{"compound": "orthorhombic YTiO₃", "method": "r2SCAN+U, at 300 K with vibrations", "volume at 300 K with vibrations by r2SCAN+U [Å³ per atom]": 11.77, "observed": "volume = 11.47 Å³/atom (127 K, diffraction)"}
{"compound": "Ca₂Zn₃S₄Se", "space_group": "I-4m2", "method": "r2SCAN meta-GGA", "volume [Å³ per atom]": 24.2}
{"compound": "CrIrTe", "space_group": "Cmcm", "method": "HSE06+D3(BJ)", "density of states within about 0.2 eV of the Fermi level [states/eV per atom]": 0.224, "shear modulus (Hill average) [GPa]": 75.35, "Young's modulus (Hill average) [GPa]": 176.6, "Poisson's ratio (Hill average)": 0.172}
{"compound": "Hf₂FeCu (110)", "space_group": "P4/mmm", "system": "6.6 Å thick film", "method": "PET-OMat-S (machine-learned potential)", "surface energy [J/m²]": 1.62}
{"compound": "Ca₃Pd₄Ge₄", "space_group": "I-43m", "method": "r2SCAN meta-GGA", "formation energy [eV per atom]": -0.70}
{"compound": "Ce₄CuOS₆", "space_group": "P6₃mc", "method": "r2SCAN meta-GGA", "magnetisation [T]": 0.14, "spin polarisation at Fermi level [%]": 100}
{"compound": "Zr₃O", "space_group": "P6₃22", "method": "r2SCAN meta-GGA", "density of states within about 0.2 eV of the Fermi level [states/eV per atom]": 0.631}
{"compound": "CuPS", "space_group": "Pnma", "system": "(010) surface, 5.3 Å film", "method": "r2SCAN meta-GGA", "calculated band gap [eV]": 1.41}
{"compound": "Mn₂Pd₅Au₅", "space_group": "C2/m", "method": "r2SCAN meta-GGA", "magnetisation [T]": 0.57, "spin polarisation at Fermi level [%]": -3}
{"compound": "Rb₃DyCl₆", "space_group": "P2₁/c", "method": "r2SCAN+rVV10", "electron density of states mass [m_e]": 1.8, "effective density of conduction states at 300 K [per cm³]": 6.2e+19, "distance to the next conduction band [eV]": 0.00, "hole mass [m_e]": 12, "hole density of states mass [m_e]": 13, "effective density of valence states at 300 K [per cm³]": 1.2e+21}
{"compound": "K₂AgBi", "space_group": "Cmcm", "system": "n-type carriers", "method": "HSE06 + SOC", "Seebeck coefficient at 600 K (doping 1e+18 per cm³) [μV/K]": -379, "Seebeck coefficient at 600 K (doping 1e+19 per cm³) [μV/K]": -196, "Seebeck coefficient at 600 K (doping 1e+20 per cm³) [μV/K]": -99}
{"compound": "Sc₂AuZn", "space_group": "Fm-3m", "method": "r2SCAN meta-GGA", "reflectance (450 nm) [%]": 40, "reflectance (550 nm) [%]": 36, "reflectance (633 nm) [%]": 39, "reflectance (650 nm) [%]": 40}
{"compound": "KCuTe₂Se₂", "space_group": "P2₁2₁2₁", "method": "r2SCAN meta-GGA", "calculated band gap [eV]": 0.88}
{"compound": "Ba₃Y₂WO₉", "space_group": "Immm", "method": "HSE06 hybrid DFT", "calculated least direct gap [eV]": 3.54, "calculated band gap with spin-orbit coupling [eV]": 3.48, "calculated least direct gap with spin-orbit coupling [eV]": 3.49}
{"compound": "Sc4HfN4", "space_group": "R-3m", "method": "r2SCAN meta-GGA", "electron phonon coupling lambda": 0.37, "three lowest branches share of lambda [%]": 8, "superconducting temperature [K]": 0.40, "superconducting temperature anisotropic [K]": 0.46, "superconducting temperature by McMillan's formula [K]": 0.47, "superconducting temperature by Allen and Dynes formula [K]": 0.48}
{"compound": "Y₂InSe", "space_group": "R-3m", "method": "PET-MAD-S 1.6 (machine-learned potential)", "volume [Å³ per atom]": 26.7}